| Crystal | Symmetry | Case | Method | Result | experimental value |
|---|---|---|---|---|---|
| L12 Pt3In | Pm-3m | - | PET-OMAD-S (machine-learned potential) | lowest optical-branch frequency at the BZ center (negative for an imaginary mode) 107.9 cm⁻¹; mean coefficient of linear thermal expansion at T = 300 K 10.89 ppm/K; Grüneisen coefficient at a temperature of 300 K 2.619; isobaric heat capacity at 300 K 99.40 J/(mol K); S(298.15 K) 165.04 J/(mol K) | - |
| Cr<sub>3</sub>Sn | Pm-3n, #223 | - | DFT (PBEsol) | lowest optical-branch frequency at the BZ center (negative for an imaginary mode) 93.66 cm⁻¹; mean coefficient of linear thermal expansion at T = 300 K 8.298 ppm/K; Grüneisen coefficient at a temperature of 300 K 1.863; isobaric heat capacity at 300 K 94.24 J/(mol K); S(298.15 K) 107.48 J/(mol K) | - |
| chalcopyrite ZnGeAs<sub>2</sub> | - | - | PET-OMAD-S (machine-learned potential) | lowest optical-branch frequency at the BZ center (negative for an imaginary mode) 67.01 cm⁻¹; mean coefficient of linear thermal expansion at T = 300 K 7.415 ppm/K; Grüneisen coefficient at a temperature of 300 K 0.838; isobaric heat capacity at 300 K 93.84 J/(mol K); S(298.15 K) 135.88 J/(mol K) | standard entropy = 150.7 J/(mol K) |
| GaAlPSb | P3m1 | - | PET-OMAD-S (machine-learned potential) | lowest optical-branch frequency at the BZ center (negative for an imaginary mode) 62.73 cm⁻¹; mean coefficient of linear thermal expansion at T = 300 K 4.702 ppm/K; α<sub>⊥c</sub>(300 K) 10.33 ppm/K; linear thermal expansivity along c at 300 K -6.562 ppm/K; Grüneisen coefficient at a temperature of 300 K 0.576; isobaric heat capacity at 300 K 90.40 J/(mol K) | - |
| AuCu3-type YPt<sub>3</sub> | - | - | DFT (PBEsol) | lowest optical-branch frequency at the BZ center (negative for an imaginary mode) 124.0 cm⁻¹; mean coefficient of linear thermal expansion at T = 300 K 9.660 ppm/K; Grüneisen coefficient at a temperature of 300 K 2.342; isobaric heat capacity at 300 K 100.12 J/(mol K); S(298.15 K) 155.84 J/(mol K) | - |
| orthorhombic FeSe<sub>2</sub> | - | - | PET-OMAD-S (machine-learned potential) | lowest optical-branch frequency at the BZ center (negative for an imaginary mode) 140.6 cm⁻¹; mean coefficient of linear thermal expansion at T = 300 K 9.140 ppm/K; Grüneisen coefficient at a temperature of 300 K 1.457; isobaric heat capacity at 300 K 69.03 J/(mol K); S(298.15 K) 80.07 J/(mol K) | heat capacity = 72.9 J/(mol K) (298.15 K, quoted from a thermodynamic data assessment), standard entropy = 20.76 cal/(mol K) (ferroselite, 298 K) |
| NiAsS | P213 | - | PET-OMAD-S (machine-learned potential) | lowest optical-branch frequency at the BZ center (negative for an imaginary mode) 110.7 cm⁻¹; mean coefficient of linear thermal expansion at T = 300 K 9.958 ppm/K; Grüneisen coefficient at a temperature of 300 K 1.401; isobaric heat capacity at 300 K 68.70 J/(mol K); S(298.15 K) 80.07 J/(mol K) | - |
| L21 ScPd<sub>2</sub>In | - | - | DFT (PBEsol) | lowest optical-branch frequency at the BZ center (negative for an imaginary mode) 96.87 cm⁻¹; mean coefficient of linear thermal expansion at T = 300 K 13.41 ppm/K; Grüneisen coefficient at a temperature of 300 K 2.327; isobaric heat capacity at 300 K 100.12 J/(mol K); S(298.15 K) 158.00 J/(mol K) | - |
| CdZn<sub>2</sub>Se<sub>3</sub> | I-4m2, #119 | - | DFT (PBEsol) | lowest optical-branch frequency at the BZ center (negative for an imaginary mode) 47.56 cm⁻¹; mean coefficient of linear thermal expansion at T = 300 K 6.379 ppm/K; Grüneisen coefficient at a temperature of 300 K 0.706; isobaric heat capacity at 300 K 143.40 J/(mol K); S(298.15 K) 231.54 J/(mol K) | - |
| LaZn<sub>5</sub> | P6/mmm, #191 | - | PET-OMAD-S (machine-learned potential) | lowest optical-branch frequency at the BZ center (negative for an imaginary mode) 78.55 cm⁻¹; mean coefficient of linear thermal expansion at T = 300 K 21.91 ppm/K; Grüneisen coefficient at a temperature of 300 K 2.212; isobaric heat capacity at 300 K 151.20 J/(mol K); S(298.15 K) 243.00 J/(mol K) | - |
| TaRuN | P4/nmm | - | PET-OMAD-S (machine-learned potential) | lowest optical-branch frequency at the BZ center (negative for an imaginary mode) 61.89 cm⁻¹; mean coefficient of linear thermal expansion at T = 300 K 5.610 ppm/K; Grüneisen coefficient at a temperature of 300 K 1.733; isobaric heat capacity at 300 K 62.07 J/(mol K); S(298.15 K) 75.33 J/(mol K) | - |
| half-Heusler MgAuSn | - | - | PET-OMAD-S (machine-learned potential) | lowest optical-branch frequency at the BZ center (negative for an imaginary mode) 132.2 cm⁻¹; mean coefficient of linear thermal expansion at T = 300 K 17.36 ppm/K; Grüneisen coefficient at a temperature of 300 K 2.075; isobaric heat capacity at 300 K 74.07 J/(mol K); S(298.15 K) 116.97 J/(mol K) | - |
| BeHfSi | P63/mmc | - | PET-OMAD-S (machine-learned potential) | lowest optical-branch frequency at the BZ center (negative for an imaginary mode) 134.2 cm⁻¹; mean coefficient of linear thermal expansion at T = 300 K 5.730 ppm/K; α<sub>⊥c</sub>(300 K) 8.917 ppm/K; linear thermal expansivity along c at 300 K -0.644 ppm/K; Grüneisen coefficient at a temperature of 300 K 1.082; isobaric heat capacity at 300 K 58.44 J/(mol K) | - |
| ε-ZrH<sub>2</sub> | I4/mmm, #139 | at 5 GPa | DFT (PBEsol) | lowest optical-branch frequency at the BZ center (negative for an imaginary mode) 1124 cm⁻¹; mean coefficient of linear thermal expansion at T = 300 K 4.554 ppm/K; Grüneisen coefficient at a temperature of 300 K 1.167; isobaric heat capacity at 300 K 28.743 J/(mol K); S(298.15 K) 32.82 J/(mol K) | ZrH2 (I4/mmm) at ambient pressure: linear thermal expansion coefficient = 9.3 10⁻⁶/K (polycrystal, 297 to 573 K, X-ray diffraction), heat capacity = 31 J/(mol K) (single crystal, 298 K), standard entropy = 35 J/(mol K) (single crystal, 298 K) |
| InAl<sub>2</sub>P<sub>2</sub>Sb | I-4m2, #119 | - | PET-OMAD-S (machine-learned potential) | lowest optical-branch frequency at the BZ center (negative for an imaginary mode) 68.29 cm⁻¹; mean coefficient of linear thermal expansion at T = 300 K 4.850 ppm/K; Grüneisen coefficient at a temperature of 300 K 0.634; isobaric heat capacity at 300 K 133.26 J/(mol K); S(298.15 K) 175.50 J/(mol K) | - |
| L12 NbIr<sub>3</sub> | - | - | DFT (PBEsol) | lowest optical-branch frequency at the BZ center (negative for an imaginary mode) 141.0 cm⁻¹; mean coefficient of linear thermal expansion at T = 300 K 5.963 ppm/K; Grüneisen coefficient at a temperature of 300 K 2.278; isobaric heat capacity at 300 K 97.08 J/(mol K); S(298.15 K) 132.08 J/(mol K) | - |